Computed values

Q: What does MACE-MPA-0 (machine-learned potential) give for Hf<sub>4</sub>Mn<sub>2</sub>Fe<sub>3</sub>Co<sub>3</sub> [P-1]?
A: The B<sub>0</sub> is 162 GPa.

Task: estimate the r2SCAN+rVV10 result for ordered CsI<sub>0.375</sub>Br<sub>0.625</sub> [R-3m].
Answer: ab-plane effective electron mass 0.38 m_e and electron effective mass along the c axis 0.37 m_e

Q: What does Stillinger-Weber (force field) give for Cd<sub>2</sub>HgSe<sub>3</sub> [Cc] (+0.75% isotropic strain within the (001) plane)?
A: The lowest zone-center optical phonon frequency (negative if imaginary) is 60.13 cm^-1.

Task: estimate the r2SCAN result for LiDyP<sub>4</sub>O<sub>12</sub> (20-1) [C2/c] (outermost layer O, subsurface O and P, from the bulk band edges) (remark: 4f levels left out).
Answer: E<sub>vac</sub> − E<sub>CBM</sub> 3.31 eV

Q: What does r2SCAN give for HfNi<sub>5</sub>Sb [P4/mmm]?
A: The elastic constant C<sub>11</sub> is 197 GPa, the elastic constant C<sub>12</sub> is 147 GPa, the elastic constant C<sub>13</sub> is 135 GPa, the elastic constant C<sub>33</sub> is 227 GPa, the elastic constant C<sub>44</sub> is 51.8 GPa and the elastic constant C<sub>66</sub> is 87.8 GPa.

Task: estimate the r2SCAN result for MnAlO<sub>3</sub> [R-3] (remark: not the ground state).
Answer: net magnetization 0.80 μ_B/atom

Task: estimate the r2SCAN result for SrPt<sub>2</sub>B [P6<sub>2</sub>22].
Answer: position of the reflectivity dip 410 nm and reflectivity at the dip wavelength 40 %

Q: What does r2SCAN+rVV10 give for monolayer SnSe<sub>2</sub> contacted by Cr (110) (remark: the sheet didn't stay whole)?
A: The rigid work of separation is 6.308 J m⁻², the interlayer distance is 1.868 Å, the work function Φ of the contact is 5.011 eV and the ΔE<sub>vac</sub> on adding the sheet is 0.534 eV.

Q: What does r2SCAN give for YCuSnS₃ (yttrium copper tin sulfide) [P2₁/m]?
A: The electron polaron coupling constant α is 1.65, the electron polaron stabilization energy is 51 meV, the m*<sub>pol</sub> (electron) is 1.2 m_e, the hole–LO-phonon Fröhlich coupling α<sub>h</sub> is 1.56, the hole polaron binding energy is 48 meV and the m<sub>pol</sub> (holes) is 1.2 m_e.

Q: What does r2SCAN give for TiMo<sub>3</sub>C<sub>4</sub> [R3m]?
A: The E<sub>f</sub> is -0.37 eV atom⁻¹.

Q: What does r2SCAN give for Hf<sub>2</sub>V<sub>4</sub>Si<sub>3</sub>C<sub>3</sub> [C2/c]?
A: The orbital-resolved DOS at E<sub>F</sub> for Hf 5d (eV⁻¹ per Hf atom) is 0.42, the orbital-resolved DOS at E<sub>F</sub> for V 3d (eV⁻¹ per V atom) is 1.18, the orbital-resolved DOS at E<sub>F</sub> for Si 3p (eV⁻¹ per Si atom) is 0.13 and the orbital-resolved DOS at E<sub>F</sub> for C 2p (eV⁻¹ per C atom) is 0.081.

Task: estimate the r2SCAN result for MnNiRhSn [F-43m].
Answer: average QTAIM charge of Mn 0.77 e, average QTAIM charge of Ni -0.28 e, average QTAIM charge of Rh -0.95 e and average QTAIM charge of Sn 0.45 e

Task: estimate the r2SCAN result for Fe<sub>3</sub>Rh [P4/mmm].
Answer: elastic shear modulus 92.6 GPa, Young's modulus 241 GPa, Poisson coefficient 0.30, density ρ 8.93 g/cm3, B 201 GPa and universal anisotropy index A^U 0.26

Q: What does r2SCAN give for ScFe<sub>2</sub>Si<sub>2</sub> [I4/mmm]?
A: The interband part of Im ε(ω) at a photon energy of 3 eV is 12 and the interband part of Im ε(ω) at a photon energy of 5 eV is 8.3.

Task: estimate the r2SCAN+rVV10 result for Rh<sub>5</sub>CuZnIn<sub>5</sub> [Pmn2<sub>1</sub>] (spin polarization neglected).
Answer: theoretical band gap E<sub>g</sub> 0.00 eV

Q: What does r2SCAN give for La<sub>3</sub>FeSi<sub>3</sub> [C2/m]?
A: The minimum Fe–Si interatomic distance is 2.42 Å, the nearest-neighbour spacing d(Si–Si) is 2.46 Å and the minimum La–Si interatomic distance is 3.00 Å.

Task: estimate the r2SCAN+SOC result for CmPd<sub>3</sub> [Pm-3m].
Answer: density of states N(E) averaged over approximately E<sub>F</sub> ± 0.4 eV 0.475 states/eV per atom, maximum local spin moment 6.585 μ_B and largest orbital moment magnitude on any atom 0.214 μ_B

Task: estimate the r2SCAN result for EuAgP4O12 [P21/c].
Answer: average volume per atom 13.1 A^3/atom
In experiments on it, the volume is 13.16 Å³/atom (298 K, diffraction).

Q: What does MS2 give for LiCrGe<sub>2</sub>O<sub>6</sub> pyroxene?
A: The modulus of elasticity in shear (isotropic) is 60.4 GPa, the isotropic Young's modulus is 153 GPa, the Poisson's ratio of a randomly oriented polycrystal is 0.264, the elastic stiffness constant C<sub>11</sub> is 198 GPa, the elastic stiffness constant C<sub>12</sub> is 85.9 GPa and the elastic stiffness constant C<sub>13</sub> is 69.4 GPa.

Task: estimate the r2SCAN result for ThCo<sub>2</sub>Ni<sub>3</sub> [Cmmm].
Answer: E<sub>f</sub> -0.23 eV atom⁻¹

Task: estimate the r2SCAN result for Ag<sub>5</sub>Zn<sub>4</sub>In [P4/mmm].
Answer: 5p-projected electron count per In site in the occupied bands 2.5 and centre of gravity of the occupied In 5p states with respect to the Fermi energy -3.66 eV

Task: estimate the r2SCAN result for CsLaSiO<sub>4</sub> [Pnma].
Answer: density ρ 5.43 g/cm3, energy relative to competing phases 68 meV/atom and atomization energy per atom 6.02 eV atom⁻¹

Q: What does r2SCAN+rVV10 give for BiCrSe<sub>2</sub> [R-3m]?
A: The elastic constant C<sub>11</sub> is 103 GPa, the elastic constant C<sub>12</sub> is 42.3 GPa, the elastic constant C<sub>13</sub> is 33.4 GPa, the elastic constant C<sub>33</sub> is 204 GPa, the elastic constant C<sub>44</sub> is 6.0 GPa and the elastic constant C<sub>14</sub> is 1.8 GPa.

Task: estimate the r2SCAN result for Dy<sub>6</sub>Ni<sub>2</sub>Ga [Immm].
Answer: interband part of Im ε(ω) at a photon energy of 0.5 eV 61, interband part of Im ε(ω) at a photon energy of 0.75 eV 48, interband part of Im ε(ω) at a photon energy of 1 eV 39, interband part of Im ε(ω) at a photon energy of 1.25 eV 32, interband part of Im ε(ω) at a photon energy of 1.5 eV 27 and interband part of Im ε(ω) at a photon energy of 2 eV 20

Task: estimate the r2SCAN result for Fe5Ge [P-3m1].
Answer: average volume per atom 11.9 A^3/atom

Q: What does r2SCAN with spin–orbit coupling give for HfNiRh<sub>4</sub>Zn<sub>2</sub> [P4/mmm]?
A: The magnetocrystalline anisotropy constant is -0.26 MJ/m³, the magnetocrystalline energy is -0.18 meV per magnetic atom and the spin magnetization is 0.23 T.

Q: What does PBE0 give for Al on Si's site next to Mg on Si's site in beta-Si3N4 [P63/m] (remark: the host may rearrange around Al_Si–Mg_Si(+1))?
A: The (0/1+) CTL above the VBM is 0.39 eV.

Task: estimate the r2SCAN result for orthorhombic Fe3B [Pnma].
Answer: average volume per atom 10.0 A^3/atom

Task: estimate the r2SCAN result for MnGaGe [P4/nmm] (spin polarization neglected).
Answer: average volume per atom 14.5 A^3/atom

Task: estimate the r2SCAN result for BaPd<sub>5</sub>Si<sub>2</sub> [Immm].
Answer: elastic constant C<sub>11</sub> 143 GPa, elastic constant C<sub>12</sub> 79.5 GPa, elastic constant C<sub>13</sub> 60.2 GPa, elastic constant C<sub>22</sub> 204 GPa, elastic constant C<sub>23</sub> 71.5 GPa and elastic constant C<sub>33</sub> 118 GPa

Task: estimate the r2SCAN result for Sr<sub>3</sub>PtCu [P2<sub>1</sub>/m].
Answer: 5d-projected electron count per Pt site in the occupied bands 9.5, centre of gravity of the occupied Pt 5d states with respect to the Fermi energy -3.00 eV, 3d-projected electron count per Cu site in the occupied bands 9.9 and centre of gravity of the occupied Cu 3d states with respect to the Fermi energy -2.81 eV

Q: What does r2SCAN+U shifted to the HSE06 gap give for NaSr<sub>3</sub>MoO<sub>6</sub> [C2/c]?
A: The theoretical absorption edge offset above E<sub>g</sub> is 0.36 eV, the energy at which direct absorption first reaches 10 per micrometre is 3.84 eV, the 589 nm absorption coefficient due to k-conserving transitions is 4.2 per μm and the maximum theoretical PV efficiency for a 0.5-micrometer-thick absorber (direct absorption only) is 11.7 %.